Calculated properties

Within HSE06 hybrid DFT, NiGaO3 (P63/mmc) (on the lattice of MnGaO3) is found to have a largest local magnetic moment (spin contribution) of 1.360 Bohr magnetons.
Within r2SCAN meta-GGA, cubic F3InV (No. 221) is found to have a largest local magnetic moment (spin contribution) of 2.414 Bohr magnetons.
CrAsS4 (C2/m) was studied in PBEsol+U+SOC, where its largest local magnetic moment (spin contribution) equals 3.196 Bohr magnetons and its largest orbital moment magnitude on any atom equals 0.022 Bohr magnetons.
Within PBEsol+SOC, cubic GeNi2O4 (No. 227) (+2% biaxial strain in the (001) plane) is found to have a largest local magnetic moment (spin contribution) of 1.546 Bohr magnetons and a largest orbital moment magnitude on any atom of 0.153 Bohr magnetons. Experiment gives unstrained GeNi2O4 (spinel, Fd-3m) an ordered moment of 2.2 μB (for Ni, neutron diffraction).
cubic ordered Hf0.5Zr0.5Mn2 (No. 216) (spins up-up-down-down) was studied in r2SCAN meta-GGA (remark: doubtful), where its largest local magnetic moment (spin contribution) equals 3.145 Bohr magnetons and its energy relative to the solution from a ferromagnetic initial guess equals -185.7 meV per Mn atom.
Within r2SCAN meta-GGA, monoclinic NiO4W (No. 13) (-0.75% biaxial strain in the (010) plane) (remark: not the ground state) is found to have a largest local magnetic moment (spin contribution) of 1.672 Bohr magnetons, a strain energy per atom of 1.119 meV atom⁻¹ and an average in-plane normal stress (+ tensile, − compressive) of -2.271 GPa. Experimentally, unstrained NiO4W (P2/c) has an ordered moment of 2.25 μB (single crystal, for Ni, single-crystal neutron diffraction).
Within r2SCAN+D3(BJ)-ATM, orthorhombic In2O5V (No. 63) is found to have a largest local magnetic moment (spin contribution) of 0.842 Bohr magnetons.
CsNdS2 (P63/mmc) (+3% biaxial strain in the (0001) plane) was studied in WC, where its largest local magnetic moment (spin contribution) equals 3.453 Bohr magnetons.
monoclinic Cl2CoF2Na2 (No. 12) (spins 90° spiral) was studied in HSE06 hybrid DFT, where its largest local magnetic moment (spin contribution) equals 2.707 Bohr magnetons.
Within r2SCAN meta-GGA, rhombohedral F6LuNi (No. 148) (remark: doubtful: the cell isn't fully relaxed) is found to have a largest local magnetic moment (spin contribution) of 2.256 Bohr magnetons.
Within PBE0-1/3, orthorhombic Cl3FRb2V (No. 71) (+2.4% uniaxial strain along [001]) (remark: not the ground state) is found to have a largest local magnetic moment (spin contribution) of 2.696 Bohr magnetons.
rhombohedral CdCr2O6Sn (No. 146) was studied in r2SCAN meta-GGA, where its largest local magnetic moment (spin contribution) equals 2.890 Bohr magnetons.
C10H6Cl2CuI4N2 (P-1) was studied in vdW-DF-C09, where its largest local magnetic moment (spin contribution) equals 0.460 Bohr magnetons.
Within HSE06 hybrid DFT, rhombohedral F12MnSnTl4 (No. 166) (at 8 GPa) is found to have a largest local magnetic moment (spin contribution) of 2.834 Bohr magnetons.
The (110) facet of tetragonal Cl4Pa (No. 141) (8.8 Å film) was studied in mTASK, where its largest local magnetic moment (spin contribution) equals 1.341 Bohr magnetons.
monoclinic Mg2MnS6Sc2 (No. 12) was studied in HSE06 hybrid DFT, where its largest local magnetic moment (spin contribution) equals 4.530 Bohr magnetons.
trigonal Cs2F6Re (No. 164) was studied in B3LYP, where its largest local magnetic moment (spin contribution) equals 1.548 Bohr magnetons.
Within r2SCAN+rVV10, triclinic C14H16Cu2N8S4 (No. 2) (at 1.5 GPa) is found to have a largest local magnetic moment (spin contribution) of 0.510 Bohr magnetons.
Within HSE06 hybrid DFT, monoclinic InO4Ru (No. 14) (+3% biaxial strain in the (001) plane) is found to have a largest local magnetic moment (spin contribution) of 2.120 Bohr magnetons.
Within r2SCAN meta-GGA, tetragonal CCoSc (No. 131) (spins ferromagnetic) (remark: doubtful) is found to have a largest local magnetic moment (spin contribution) of 1.066 Bohr magnetons.
Within HSE06 hybrid DFT, Cu3InFe2S6 (C2) (remark: not the ground state) is found to have a largest local magnetic moment (spin contribution) of 3.821 Bohr magnetons.
Within r2SCAN meta-GGA, rhombohedral CrF6Rb (No. 148) (-1.2% biaxial strain in the (0001) plane) is found to have a largest local magnetic moment (spin contribution) of 0.907 Bohr magnetons, a strain energy per atom of 0.662 meV atom⁻¹ and an average in-plane normal stress (+ tensile, − compressive) of -0.610 GPa.
Within r2SCAN meta-GGA, the (110) facet of cubic F6FrMnRb (No. 216) (12.5 Å film) is found to have a largest local magnetic moment (spin contribution) of 2.572 Bohr magnetons.
Within r2SCAN meta-GGA, the (100) facet of orthorhombic C2UV (No. 62) (11.0 Å film) (remark: doubtful: differences from other cells or methods may come from unequal k-meshes, smearings or other settings) is found to have a largest local magnetic moment (spin contribution) of 1.766 Bohr magnetons.